Formula & Symmetry & Case & lab value & Method & Remark & Result \\
\hline
Tl3YbSe3 & P2_1/m & - & - & r²SCAN+rVV10 & - & states at Fermi level with spin-orbit coupling 0.49 per eV per atom \\
Gd2PtAl6Si4 & R-3m & - & volume = 19.64 Å³/atom (293 K, diffraction) & DFT (r2SCAN) & - & volume 19.6 Å³ per atom \\
ordered Hg0.4Zn0.6Se0.4Te0.6 & R3m & - & - & HISS & - & calculated smallest direct gap 1.062 eV \\
BaMg2Si2(101) surface & I4/mmm & a half layer of Ba termination above Mg & - & DFT (r2SCAN) & - & tensile surface stress averaged over directions 0.6 N/m \\
Ce3CuSnS7 & P6_3 & - & - & r²SCAN shifted to the HSE06 gap & - & refractive index at long wavelengths 2.42; electronic permittivity 5.85; refractive index at 589 nm 2.53; birefringence at long wavelengths 0.057; birefringence at 589 nm 0.063; Abbe number 15 \\
Cs4Cu2Cd5S8 & Pnc2 & - & - & hybrid DFT (HSE06) & - & calculated least direct gap 2.92 eV \\
NbPt3 & I4/mmm & - & - & DFT (r2SCAN) & - & density 18.00 g/cm³; mean distance to the nearest neighbour 2.785 Å; lattice constant a 3.939 Å; lattice constant c 8.063 Å; mean distance from Pt to its 12 nearest neighbours 2.807 Å \\
Hf2RhIn & P4/mmm & - & - & DFT (r2SCAN) & - & field gradient Vzz (Hf) 2.32 ×10²¹ V/m²; field gradient's asymmetry (Hf) 0.00; quadrupole coupling size (Hf) 189 MHz; highest NQR line (Hf) 40.6 MHz; field gradient Vzz (Rh) -5.07 ×10²¹ V/m²; field gradient's asymmetry (Rh) 0.00 \\
Li2CoNi6Ga3 & P-3m1 & - & - & DFT (r2SCAN) & - & formation energy -0.27 eV per atom \\
BeGaF5 & C2/c & - & - & hybrid DFT (HSE06) & - & calculated least direct gap 8.93 eV; calculated band gap with spin-orbit coupling 8.93 eV \\
Im-3m Ta(100) on P2/c LuTaO4(11-1) & - & - & - & r²SCAN+rVV10 & this method failed a lab check: work of separation & work of separation 2.10 J/m² \\
LaPdAl5 & P4/mmm & - & - & DFT (r2SCAN) & - & unscreened plasma energy of free electrons 5.05 eV; least unscreened plasma energy over polarisations 3.55 eV; lowest plasmon 14.69 eV; sunlight absorbed by an opaque piece 40 %; daylight through a 10 nm film 18 %; width of hyperbolic range 0.00 eV \\
CaTi4(AsO4)6 & R-3 & T = 300 K & - & DFT (r2SCAN) & - & frequency below which heat is carried (50%) 59 cm-1; frequency below which heat is carried (90%) 262 cm-1 \\
Na2SiO2(OH)2·4H2O & P-1 & Al-on-Si substitution, in the growth regime where the defect forms most readily & - & r²SCAN+rVV10 with HSE06 band edges & - & formation energy with Fermi level at valence band top (charge +1) 1.80 eV; formation energy with Fermi level at valence band top (charge 0) 1.78 eV; formation energy with Fermi level at valence band top (charge -1) 4.19 eV \\
SrCa6O(PO4)4 & R-3m & - & - & DFT (r2SCAN) & - & quadrupole coupling size (Ca) 2.58 MHz; highest NQR line (Ca) 0.538 MHz \\
monoclinic gallium oxide & - & pair made of a Ga vacancy defect and a Be-on-Ga substitution & - & hybrid DFT (HSE06) & Be_Ga–v_Ga(-4) may not be converged; Be_Ga–v_Ga can rearrange into a lower defect; shallow levels aren't counted & lowest stable charge -4 e \\
Eu3MnO6 & R-3 & - & - & r²SCAN+U & - & mean Bader charge (Eu) 1.92 e; mean Bader charge (Mn) 1.99 e; mean Bader charge (O) -1.29 e \\
MgNbB4 & Pmmm & - & - & r²SCAN with the coupling to phonons & - & Sommerfeld coefficient γ in r2SCAN, with any correction for spin-orbit coupling 3.04 mJ/(mol K²) \\
KTlAg2Br6 & R3 & - & - & r²SCAN+rVV10 & - & formation energy -0.78 eV per atom \\
ScCuSi & P-62m & - & - & DFT (r2SCAN) & - & volume 15.4 Å³ per atom \\
R-3m Sr3P2O8(01-12) on F-43m InAs(110) & - & - & - & r²SCAN+rVV10 with HSE06 band edges & - & valence offset (film less substrate) -2.79 eV; conduction offset (film less substrate) 4.45 eV \\
CdSn4Se5 & I4/m & - & - & PET-MAD-S 1.6 (machine-learned potential) & - & volume 26.6 Å³ per atom \\
ordered La3NSe1.5S0.5 & C2/m & - & - & DFT (r2SCAN) & - & elastic constant (C11) 144 GPa; elastic constant (C12) 52.1 GPa; elastic constant (C13) 63.6 GPa; elastic constant (C22) 144 GPa; elastic constant (C23) 63.1 GPa; elastic constant (C33) 138 GPa \\
Ra2UHfO6 & Fm-3m & - & - & r²SCAN+U & - & net magnetic moment 0.00 μB per atom \\
Ac4Cd4AsP3O4 & I4mm & - & - & DFT (r2SCAN) & - & mean electron effective mass 0.28 electron masses \\
Ca2ZrSi4O12(010) surface & P2_1/m & a half layer of CaZr termination above 2 O, from the bulk band edges & - & DFT (r2SCAN) & - & surface ionization energy 6.14 eV \\
cubic LaAlO3 (110) covered by NiSi2 (110) & - & - & - & r²SCAN+rVV10 & - & shortest distance across 1.69 Å; interface dipole 0.87 eV \\
Hg2InF8 & C2/m & - & - & r²SCAN+rVV10 & - & formation energy -1.89 eV per atom \\
Zr5Pb3O(11-22) surface & P6_3/mcm & - & - & DFT (r2SCAN) & - & surface energy 1.16 J/m² \\
MgHgO2 & R-3m & N on O's site & - & hybrid DFT (HSE06) & - & transition level above valence band (+1/0) 1.06 eV; transition level below conduction band (+1/0) 2.15 eV; transition level above valence band (0/-1) 2.41 eV; transition level below conduction band (0/-1) 0.80 eV \\
Li2TeCl6 & P-31m & - & - & r²SCAN+rVV10 & - & formation energy -1.38 eV per atom \\
Sc4SnN2S & P-6m2 & - & - & DFT (r2SCAN) & - & electrons per atom (filled shells, Sc 3d) 1.7; band centre from the Fermi level (filled shells, Sc 3d) -2.99 eV; electrons per atom (filled shells, Sn 5s) 1.5; band centre from the Fermi level (filled shells, Sn 5s) -7.48 eV; electrons per atom (filled shells, Sn 5p) 2.9; band centre from the Fermi level (filled shells, Sn 5p) -2.85 eV \\